Computed values

DFT (LDA) gives Sc2O3 (R-3) an average volume per atom of 12 Å³ per atom. When Sc2O3 (Ia-3) is measured, the volume is 11.89 Å³/atom (296 K, diffraction).
DFT-r2SCAN predicts that La2Au4Zn3Ga (P-4m2) (remark: metallic, and in good metals electrons carry most of the heat) has a B/G ratio of 8.97, a compressional wave velocity of 3.24 km/s, a transverse sound velocity of 1.01 km/s, a Debye-averaged speed of sound of 1.15 km/s, a Debye temperature θ$_D$ of 124 K and a κ$_{ph}$,min of 0.39 W/(m·K).
r2SCAN+U predicts that the (100) face of Ta$_2$NiMg$_2$O$_8$ (#15) (a half-occupied layer of Ni termination above O) has an energy separation of unfilled surface states below the conduction-band bottom of 1.02 eV and a tensile surface stress τ averaged over in-plane directions of -2.3 N/m.
DFT-r2SCAN gives UAlBa$_2$S$_6$ (#225) a NN Al–S separation of 2.39 Å, a NN U–S separation of 2.57 Å and a NN Ba–S separation of 3.51 Å.